DFT results

| compound | symmetry | case | functional | atomic volume [Å³ per atom] | observed |
|---|---|---|---|---|---|
| tetragonal Ni₃Hg₂Al₂ | I4/mmm | - | DFT (r2SCAN) | 14.3 | - |
| monoclinic Ta₂WCN₂ | Cm | - | PET-MAD-S 1.6 (machine-learned potential) | 10.7 | - |
| orthorhombic ordered GeS₀.₅Se₀.₅ | Pmc2₁ | - | rev-vdW-DF2 | 22.2 | - |
| PrNdPm2N4 | P2/m | - | DFT (r2SCAN) | 17.0 | - |
| MnNi2As | P4/mmm | -2.4% biaxial strain in the (001) plane | DFT (r2SCAN) | 11.9 | - |
| LaSn3NbW3O16 | P1 | - | DFT (r2SCAN) | 15.2 | - |
| tetragonal Hf₃Zn₂ | P4/mmm | - | DFT (r2SCAN) | 18.6 | - |
| monoclinic In₂Si₂O₇ | P2₁/c | - | MACE-MPA-0 (machine-learned potential) | 12.3 | In2Si2O7 (C2/m): volume = 11.89 Å³/atom (300 K, diffraction) |